formula  space group  measured  functional  volume [Å³ per atom]
Li2OsPt  P-6m2  -  r²SCAN  13.6
AgAlGeTe4  I-4  -  HSEsol  30.3
D019 Ti3Al  -  volume = 16.72 Å³/atom (300 K, diffraction)  r²SCAN  16.6
Sr2H3I  P-3m1  -  r²SCAN  19.9